{"formula": "3R-moly disulfide", "sg": "R3m", "lab value": "volume 17.61 Å³/atom (diffraction)", "xc": "HSE06+D3", "volume [Å³ per atom]": 18}
{"formula": "Ba5Sr2Ca12", "sg": "P-1", "xc": "DFT (r2SCAN)", "volume [Å³ per atom]": 51}
{"formula": "CrFe2Si3", "sg": "Cmmm", "xc": "DFT (r2SCAN)", "volume [Å³ per atom]": 14}
{"formula": "Ti2MnFeRuCu", "sg": "Pmm2", "xc": "DFT (r2SCAN)", "volume [Å³ per atom]": 14}
{"formula": "TiV2SiC4", "sg": "P3m1", "xc": "PET-OMAD-S (machine-learned potential)", "volume [Å³ per atom]": 11}
{"formula": "NbW4S9Te", "sg": "R3m", "xc": "r²SCAN+D3(BJ)", "volume [Å³ per atom]": 19}
{"formula": "TaFe4Ag", "sg": "F-43m", "xc": "DFT (r2SCAN)", "volume [Å³ per atom]": 13}
{"formula": "Cu2ZnIn2S5", "sg": "Cm", "xc": "DFT (r2SCAN)", "volume [Å³ per atom]": 21}
{"formula": "SrRhAs", "sg": "P63/mmc", "xc": "PET-OMat-S (machine-learned potential)", "volume [Å³ per atom]": 24}
{"formula": "BiCu4Ti2TaO12", "sg": "P1", "xc": "r²SCAN+U", "volume [Å³ per atom]": 11}
{"formula": "BaLuP2O8", "sg": "P-3m1", "case": "at p = 8 GPa", "xc": "DFT-PBEsol", "volume [Å³ per atom]": 14}
{"formula": "MnFe3B2", "sg": "Amm2", "xc": "DFT (r2SCAN)", "volume [Å³ per atom]": 9}
{"formula": "sodium metaniobate", "sg": "P4mm", "lab value": "NaNbO3 (Pbcm): volume 11.88 Å³/atom (diffraction)", "xc": "DFT-PBEsol", "volume [Å³ per atom]": 12}
{"formula": "Bi2FeGaO6", "sg": "Pc", "xc": "r²SCAN+U", "volume [Å³ per atom]": 12}
{"formula": "CaLi", "sg": "Pm-3m", "xc": "hybrid DFT (HSE06)", "volume [Å³ per atom]": 32}
{"formula": "Sr5GeAs2", "sg": "I4/mmm", "xc": "DFT (r2SCAN)", "volume [Å³ per atom]": 40}